First-principles data

According to r2SCAN+rVV10, 3R-MoSe2 (space group R3m, rhombohedral) has a total-energy difference E(nonpolar reference) − E(polar) of 247 meV atom⁻¹.
At the DFT-HSE06 level, ordered Mg0.5Hg0.25Zn0.25S(11-20) (space group P3m1, trigonal) (4.0 Å film) shows a valence band maximum below the vacuum level of 6.88 eV.
According to DFT-r2SCAN, TiOsP (space group P-62m) has a N(EF) with SOC of 0.70 per eV per atom and a cohesive energy including spin-orbit coupling of 6.18 eV/atom.
At the DFT-r2SCAN level, HfZrC2 (space group P4/mmm) shows a Hf 5d electron count per atom (filled states) of 2.7, a Zr 4d electron count per atom (filled states) of 2.7, a C 2p electron count per atom (filled states) of 3.3 and an occupied C 2p band center relative to the Fermi level of -2.70 eV.
According to r2SCAN+U, Ca1 Cr1 La1 O6 Ti1 (space group Pc, monoclinic) has a volume of 11.5 Å^3/atom.
According to DFT-r2SCAN, Bi1 O4 Ru1 (space group C2/c, monoclinic) (at 600 K) has a size of cubic forces relative to harmonic forces in per cent for classical thermal motion of 21, a Γ_4ph as a percentage of Γ_total for heat-carrying phonons of 16 and a percent of lattice heat conduction due to interband phonon tunneling of 21.
According to r2SCAN+rVV10, Fe1 Se2 Ta1 (space group P21/c, monoclinic) has a calculated bandgap energy of 0.00 eV.
According to DFT-HSE06, Ba1 S3 (space group C2/m, monoclinic) has a volume of 24.7 Å^3/atom. Experiment gives Ba1 S3 (P21212) a volume of 24.16 Å³/atom (diffraction).
At the r2SCAN + spin-orbit coupling level, mobile electrons in S2 Ti1 (space group R-3m, rhombohedral) (remark: The undoped crystal's own electrons and holes change the coefficient by 10 μV/K or more up to 10¹⁹ per cm³ at 300 K, up to 10²⁰ at 600 K and up to 10²⁰ at 900 K, and the second set's often at heavier doping and lower temperature too. Those values, of which some even have their sign reversed, hang on the gap, and on giving electrons and holes the same relaxation time. r2SCAN usually makes a gap too narrow. HSE06 gives these bands a gap of 0.61 eV) shows an absolute Seebeck coefficient S(T = 600 K) at doping level N = 1e+18 cm⁻³ of 80 μV/K, an absolute Seebeck coefficient S(T = 600 K) at doping level N = 1e+19 cm⁻³ of 36 μV/K, an absolute Seebeck coefficient S(T = 600 K) at doping level N = 1e+20 cm⁻³ of -218 μV/K and an absolute Seebeck coefficient S(T = 600 K) at doping level N = 1e+21 cm⁻³ of -134 μV/K.
At the r2SCAN+U level, K1 O8 Pu1 S2 (space group P-1, triclinic) shows an average net Bader charge per K atom of 0.90 e, an average net Bader charge per Pu atom of 2.33 e, an average net Bader charge per S atom of 4.08 e and an average net Bader charge per O atom of -1.42 e.
At the DFT-r2SCAN level, Pd1 Pt1 Zn2 (space group P4/mmm, tetragonal) shows a Drude plasma frequency of 7.39 eV, an rms Fermi velocity ⟨v_F²⟩^(1/2) of 12.4 ×10⁵ m/s, a ρ·λ of 11.4 ×10⁻¹⁶ Ω m², a minimum plasma energy ħω_p of 6.49 eV, a ħω_p (max) of 8.92 eV and a resistivity scaling figure of merit ρλ for the best axis of 7.85 ×10⁻¹⁶ Ω m².
According to DFT-PBEsol, In3NPAs (space group P3m1) (at 4 GPa) has a volume of 21.6 Å^3/atom.
According to DFT-HSE06, K3 La3 Se8 U1 (space group R-3m, rhombohedral) has a calculated bandgap energy of 2.69 eV.
At the DFT-HSE06 level, the (110) surface of Hf2RuRh (space group Fm-3m) (6.8 Å film) (remark: doubtful) shows a D(E) averaged from about 0.2 eV below to about 0.2 eV above EF of 0.490 states/eV per atom.
At the PBE0 level, rutile NiF2 (space group P42/mnm, tetragonal) (remark: in its own antiferromagnetic order) shows a net magnetic moment μ of 0.00 μB per atom.
According to r2SCAN+rVV10, As1 Ge1 (space group R3m, rhombohedral) has a mean vibrational frequency of 179 cm^-1, a Debye temperature from the mean phonon frequency of 343 K, a widest gap in the phonon density of states of 66 cm^-1, a zero-point energy correction of 33.3 meV atom⁻¹ and a specific isochoric heat capacity cv at T = 298 K of 0.314 J/(g K).